As measured, Cr3C2 (Pnma) has a bulk modulus of 292 GPa (powder, synchrotron XRD in a diamond anvil cell to 44.5 GPa). At the revTPSS level, Cr3C2 [Pnma] shows a bulk modulus of 345 GPa.

According to r2SCAN+rVV10, Ni4Bi2S [P-1] (remark: the magnetic order is undecided) has a maximum local magnetic moment of 0.78 μB, a magnetization of 0.11 T, an abs((N_↑ − N_↓)/(N_↑ + N_↓)) at EF of 36 % and a magnetic energy difference ΔE = E_other − EFM (lowest-energy other order) of 0.0 meV per magnetic atom.

At the r2SCAN+rVV10 level, the (310) surface of Mg2CdTeSe2 [Cmc21] (ending in MgCdTeSe over MgSe, from the bulk band edges) shows a CBM depth below vacuum of 3.82 eV.

According to hybrid DFT (HSE06), LiSrLaAs2 (lithium strontium lanthanum arsenide) [P6_3mc, no. 186] has a calculated smallest valence-to-conduction band separation at the same k-point of 1.81 eV.

According to HSE06+SOC, Ag3BiCd2O6 (silver bismuth cadmium oxide) [C2/m, no. 12] has an intrinsic electrical conductivity in the most conductive direction divided by the relaxation time at 600 K of 0.0088 ×10¹⁸ per Ω m s, an intrinsic electrical conductivity in the most conductive direction divided by the relaxation time at 900 K of 0.17 ×10¹⁸ per Ω m s, an undoped electrical conductivity normalised by relaxation time τ (second principal axis, 600 K) of 0.0071 ×10¹⁸ per Ω m s, an undoped electrical conductivity normalised by relaxation time τ (second principal axis, 900 K) of 0.14 ×10¹⁸ per Ω m s, a σ/τ (no doping, third principal direction, T = 600 K) of 0.0070 ×10¹⁸ per Ω m s and a σ/τ (no doping, third principal direction, T = 900 K) of 0.14 ×10¹⁸ per Ω m s.

According to r2SCAN+rVV10 with HSE06 band edges, P63/mmc Be(10-10) on R-3m NaN3(01-12) (remark: this method failed a lab check: a barrier's change between two metals on one substrate) has a Schottky barrier to the conduction band of 1.88 eV and a Schottky barrier to the valence band of 3.36 eV.

At the DFT (r2SCAN) level, BaAg2Ga3 [P6/mmm] shows a mean atomic volume of 21.4 A^3/atom.

At the r2SCAN shifted to the HSE06 gap level, delafossite CuGaO2 [R-3m] shows a calculated E_onset − Eg of 2.00 eV, a direct absorption onset at α = 10 μm⁻¹ of 4.50 eV, an α_dir(589 nm) of 0.00 per μm and an ideal solar cell efficiency for a 0.5 μm thick absorber with direct absorption only of 0.0 %.

At the r2SCAN with HSE06 band edges level, Sr vacancy in KSrF3 [Pmmn] (remark: By its imaginary polar vibration the perfect crystal would distort at 0 K, and these numbers are for the undistorted form) shows an acceptor level (0/−) above Ev of 1.37 eV, an acceptor level (0/−) below Ec of 6.86 eV, a double acceptor level (−/2−) above Ev of 1.64 eV and a double acceptor level (−/2−) below Ec of 6.59 eV.

At the DFT (r2SCAN) level, Nd2InGe2 (neodymium indium germanide) [P4/mbm, no. 127] shows an elastic tensor component C11 of 93.7 GPa, an elastic tensor component C12 of 44.6 GPa, an elastic tensor component C13 of 53.4 GPa, an elastic tensor component C33 of 128 GPa, an elastic tensor component C44 of 54.8 GPa and an elastic tensor component C66 of 34.7 GPa.

At the DFT (r2SCAN) level, TaNiP2 [Pnma] shows a N(EF) including spin-orbit coupling of 0.26 per eV per atom and a SOC-corrected cohesive energy of 5.46 eV atom⁻¹.

At the strained cells' levels (r2SCAN, without spin-orbit coupling) level, ZrSnTe4 (zirconium tin telluride) [Cmc2_1, no. 36] shows a valence-band deformation potential of 0.9 eV.

At the r2SCAN+U level, a random solid solution of Lu0.625Y0.375VO3 [Pnma, no. 62] shows a site-averaged size of the atomic-sphere spin moment on vanadium of 1.52 μB.

At the rev-vdW-DF2 level, BSe [R-3m] (+1.6% biaxial strain in the (0001) plane, other dimensions held) shows a lowest optical-branch frequency at the BZ center (negative for an imaginary mode) of 125.2 cm-1.

According to r2SCAN+rVV10 shifted to the HSE06 gap, CaSeBr [C2/m, no. 12] has a static refractive index n(0) of 2.13, an ε_inf of 4.53, a refractive index at 589 nm of 2.24, a Δn(λ → ∞) of 0.277, a birefringence Δn at 589 nm of 0.413 and a direct absorption onset at α = 1 μm⁻¹ of 3.35 eV.

According to DFT (r2SCAN), La2GaGe2 (lanthanum gallium germanide) [C2/m, no. 12] has an elastic tensor component C11 of 135 GPa, an elastic tensor component C12 of 19.3 GPa, an elastic tensor component C13 of 30.1 GPa, an elastic tensor component C22 of 131 GPa, an elastic tensor component C23 of 56.9 GPa and an elastic tensor component C33 of 121 GPa.

According to hybrid DFT (HSE06), Al on the Ga site neighboring N on the O site in beta-Ga2O3 [C2/m, no. 12] (remark: Al_Ga–N_O(+3) has rearranged away from the named sites) has an E_bind (positive means attraction) for (Al_Ga-N_O)^3+ from Al_Ga^0 + N_O^3+ of -0.07 eV.

According to PBEsol+D3, MgCd2S2Te [P3m1, no. 156] (remark: doubtful: the gap is so narrow that the bands may be inverted) has an orientationally averaged effective hole mass (harmonic average) of 0.210 m₀.

According to DFT (PBEsol), Pd8TeSe [C2, no. 5] ((001) biaxial strain, ε = -1%) has a calculated bandgap of 0.00 eV.

At the DFT (r2SCAN) level, V12Pt3Ga intermetallic [Pmmm, no. 47] shows an electronic DOS at the Fermi energy of 0.94 per eV per atom.

At the DFT (r2SCAN) level, Rb2MgFeH6 (rubidium magnesium iron hydride) [P-3m1, no. 164] (for T = 300 K) shows a cubic-to-harmonic force ratio in percent at classical thermal displacements of 20.

According to DFT (r2SCAN), TiMn2Ga5 intermetallic [I4/mmm, no. 139] has a magnetization M of 0.74 Bohr magnetons per atom.

At the r2SCAN+U level, NiVO3 (nickel vanadium oxide) [P-1, no. 2] shows a band-gap shift per unit pressure of -10.3 meV/GPa, a calculated volume deformation potential of the band gap aV of 2.02 eV, a calculated logarithmic volume derivative of the minimum direct bandgap of 1.87 eV, a logarithmic volume derivative of the magnetic moment of 0.26 and a K of 197 GPa.

According to DFT (r2SCAN), La2Ru3B5 [C2] has an electronic DOS at the Fermi energy of 0.45 per eV per atom.